According to r²SCAN, Ba$_{3}$AlO [Pm-3m] has a mean atomic volume of 32.8 A^3/atom.
According to r²SCAN, CsSbBrF$_{3}$ [P-1] has a mean atomic volume of 24.9 A^3/atom.
According to r²SCAN, zincblende gallium(III) nitride ((110) in-plane biaxial strain of -2%) has a mean atomic volume of 11.1 A^3/atom. As measured, unstrained GaN (P63mc) has a volume of 11.52 Å³/atom (diffraction).
According to r²SCAN, theta-aluminum oxide [C2/m] has a mean atomic volume of 9.4 A^3/atom. Measurements on Al2O3 (C2/m) find a volume of 9.37 Å³/atom (diffraction).
According to r²SCAN, Nb$_{2}$VSi$_{6}$ [C222] has a mean atomic volume of 13.9 A^3/atom.
At the r²SCAN level, Sc$_{4}$C$_{2}$ON [I-4m2] shows a mean atomic volume of 11.9 A^3/atom.
At the optB88-vdW level, Si$_{7}$C [P-4m2] ((001) in-plane biaxial strain of +0.5%) shows a mean atomic volume of 18.2 A^3/atom.
According to SevenNet-0 (machine-learned potential), KScHf$_{2}$O$_{6}$ [Imm2] has a mean atomic volume of 12.9 A^3/atom.
At the GGA-PBEsol level, A15 V3Si [Pm-3n] (-0.75% uniaxial strain along [111]) shows a mean atomic volume of 12.5 A^3/atom. In the lab, unstrained V3Si (Pm-3n) shows a volume of 13.03 Å³/atom (diffraction).
According to r2SCAN+rVV10, LaBiSnS$_{5}$ [P2$_{1}$/m] has a mean atomic volume of 23.6 A^3/atom.
According to r2SCAN+SOC, Pt2Cu2AsPS4 [Cm] (at 8 GPa) has a mean atomic volume of 16.1 A^3/atom.
According to r2SCAN+rVV10, Ge$_{2}$S$_{3}$ [Pnma] has a mean atomic volume of 20.7 A^3/atom.
According to r²SCAN, Pa3Rh3Sb4 [I-43d] has a mean atomic volume of 22.2 A^3/atom.
At the HSEsol level, zincblende magnesium telluride shows a mean atomic volume of 33.2 A^3/atom. Measurements on MgTe (P63mc) find a volume of 32.42 Å³/atom (diffraction).
At the GGA-PBEsol level, Ti$_{3}$Sn [P4/mmm] shows a mean atomic volume of 17.4 A^3/atom.
According to PBE+U, orthorhombic aluminum tungstate has a mean atomic volume of 16.1 A^3/atom.
At the r²SCAN level, ScIn$_{2}$Te$_{2}$S$_{2}$ [Cm] shows a mean atomic volume of 27.1 A^3/atom.
At the r²SCAN level, SrPt$_{2}$In [R-3m] shows a mean atomic volume of 24.1 A^3/atom.
According to MACE-MPA-0 (machine-learned potential), Ca$_{2}$LaIn$_{9}$ [I4/mmm] (I4/mmm atomic arrangement with 56% mixed pairs) has a mean atomic volume of 26.9 A^3/atom.
At the rVV10 level, C2H2Cl4 [P21/c] (at 1 GPa) shows a mean atomic volume of 16.3 A^3/atom.
At the GFN1-xTB (tight binding) level, Al$_{8}$PAs$_{5}$Sb$_{2}$ [R3m] shows a mean atomic volume of 22.5 A^3/atom.
At the r²SCAN level, BaRu4Sb12 [Im-3] shows a mean atomic volume of 24.3 A^3/atom.
According to GGA-PBEsol, HgCdSeTe [I2$_{1}$2$_{1}$2$_{1}$] has a mean atomic volume of 31.4 A^3/atom.
According to r2SCAN+U+rVV10, VB$_{2}$O$_{4}$ [P2$_{1}$/c] has a mean atomic volume of 8.3 A^3/atom.